DFT results

| Compound | Symmetry | System | experimental value | Functional | Calculated band-gap energy [eV] |
|---|---|---|---|---|---|
| 1T-ZrS2 | - | - | band gap = 1.68 eV (C6, indirect) | HSE06 hybrid DFT | 1.57 |
| zinc blende ZnS | No. 216 | +0.5% uniaxial strain along [111] | unstrained ZnS (β, F-43m): band gap = 3.54 eV (300 K) | AM05 | 2.40 |
| HgCd(SeCN)4 | No. 82 | - | - | r2SCAN meta-GGA | 2.59 |
| Cs3AuSn2Sb2 | No. 35 | - | - | HSE06 hybrid DFT | 1.60 |
| NbWMo2 | Cmmm | - | - | revTPSS | 0.00 |
| SrGaSiH | No. 156 | - | - | DFT (PBEsol) | 0.28 |
| CrAlSi | No. 129 | - | - | r2SCAN meta-GGA | 0.00 |
| LiNbMoO6 | No. 81 | - | - | an optimally tuned hybrid with spin-orbit coupling | 3.92 |
| HP3-SiS2 | - | -1.5% biaxial strain in the (001) plane | - | PBE+D3(BJ) | 2.75 |
| TaWNb2 | Fm-3m | - | - | r2SCAN meta-GGA | 0.00 |
| ordered In0.5Ga0.5P | No. 156 | +1.5% shear strain between [11-20] and [1-100] | unstrained In0.5Ga0.5P (alloy, F-43m): band gap = 1.9 eV (295 K) | DFT (PBE) | 0.67 |
| NaYCu2O4 | No. 11 | - | - | HSE06 hybrid DFT | 3.31 |
| K2PtH3 | Cmmm | - | - | r2SCAN meta-GGA | 1.33 |
| Pb3SnPo4 | No. 221 | - | - | HSE06 hybrid DFT | 0.00 |
| Ba2TiSnO6 | No. 25 | +1% uniaxial strain along [001] | - | DFT (PBEsol) | 1.67 |
| V2WO8 | No. 8 | - | - | HSE06 hybrid DFT | 1.87 |
| Na2Sb(AsF6)F6 | No. 149 | - | - | r2SCAN meta-GGA | 6.30 |
| LaPS4 | Pnna | - | - | r²SCAN+rVV10 | 1.99 |
| ZnSiCS | R3m | (11-20) surface, 9.9 Å film | - | PBE+D3(BJ) | 1.03 |
| BiSbOS2 | No. 11 | - | - | HSE06 hybrid DFT | 0.63 |
| Hf2Ge | No. 140 | at 9 GPa | Hf2Ge (I4/mcm) at ambient pressure: band gap = 0 eV (metallic, no gap) | DFT (PBE) | 0.00 |
| Eu2Pt2In | C2/c | - | - | r2SCAN meta-GGA | 0.00 |
| M-GdNbO4 | - | - | band gap = 4.93 eV (monoclinic fergusonite, powder, UV-vis diffuse reflectance) | r2SCAN meta-GGA | 4.14 |
| Ta2PdS6 | No. 12 | sheet, 2 layers | Ta2PdS6 (C2/m): band gap = 0.82 eV (nanostructure, 3 layers) | rev-vdW-DF2 | 0.00 |